At the HSE06+D3 level, C₂ClNO in P1̄ (at a pressure of 0.5 GPa) shows a V/N of 17.5 Å3/atom.
At the r2SCAN+rVV10 level, C₄H₆B₁₂Cs₂I₁₂N₂ in C2/m shows a V/N of 23.2 Å3/atom.
According to r2SCAN, Sc₂OSe₂ in C2/m has a V/N of 20.3 Å3/atom.
At the PBEsol level, NiV₂O₆ in C2/m shows a V/N of 12.3 Å3/atom. Experimentally, NiV2O6 (P-1) has a volume of 10.88 Å³/atom (diffraction).
At the r2SCAN level, Hf₃Pd₃Al₂ in P6₃/mcm shows a V/N of 17.4 Å3/atom.
At the r2SCAN level, ScPt₆Cu₅ in P2/m shows a V/N of 14.0 Å3/atom.
At the r2SCAN+rVV10 level, HoZrSb in I4/mmm shows a V/N of 24.7 Å3/atom.
According to r2SCAN, LaAsO₃ in P2₁/m has a V/N of 14.2 Å3/atom.
According to rev-vdW-DF2, beta-V2O5 in P21/m (+2% uniaxial strain along [010]) has a V/N of 11.5 Å3/atom. Measurements on unstrained V2O5 (Pmmn) find a volume of 12.91 Å³/atom (diffraction).
At the r2SCAN level, MgHf₂Cu₆ in P6/mmm shows a V/N of 14.7 Å3/atom.
At the r2SCAN+rVV10 level, Na₃Sr₃Bi₂P in P6̄2m shows a V/N of 30.5 Å3/atom.
According to r2SCAN, LaNbO₄ in I4₁/amd has a V/N of 16.5 Å3/atom. Experiment gives LaNbO4 (C2/c) a volume of 13.95 Å³/atom (diffraction).
At the r2SCAN+D3(BJ) level, Cs₂CaCl₄ in I4/mmm shows a V/N of 35.1 Å3/atom.
At the r2SCAN+rVV10 level, Cs₂TlAs in Amm2 shows a V/N of 42.8 Å3/atom.
At the r2SCAN+rVV10 level, C₁₆H₁₅ClN₂OS in P1̄ shows a V/N of 10.2 Å3/atom.
According to r2SCAN, Ca₂IrGa₃ in R3̄m has a V/N of 18.7 Å3/atom.
According to SevenNet-l3i5 (machine-learned potential), K₂Ba₂Hg₂BiSb in P4̄m2 has a V/N of 38.7 Å3/atom.
At the PBEsol level, cubic perovskite CsCaCl₃ shows a V/N of 30.6 Å3/atom.
According to r2SCAN+rVV10, Sb₂SiS₆ in C2/c has a V/N of 25.1 Å3/atom.
According to OFR2, RuS₂ in P4₂/mnm has a V/N of 17.2 Å3/atom. In the lab, RuS2 (Pa-3) shows a volume of 14.72 Å³/atom (diffraction).
According to N12, TaNi6Cd in P4/mmm has a V/N of 12.2 Å3/atom.
At the r2SCAN+rVV10 level, ordered Hg₁.₅Cd₁.₅SbBr₃ in P3̄m1 shows a V/N of 31.8 Å3/atom.
According to r2SCAN, TiCo₂Cu in Fm3̄m has a V/N of 12.1 Å3/atom.
According to r2SCAN, NiPt₅Al₂ in Pbam has a V/N of 14.2 Å3/atom.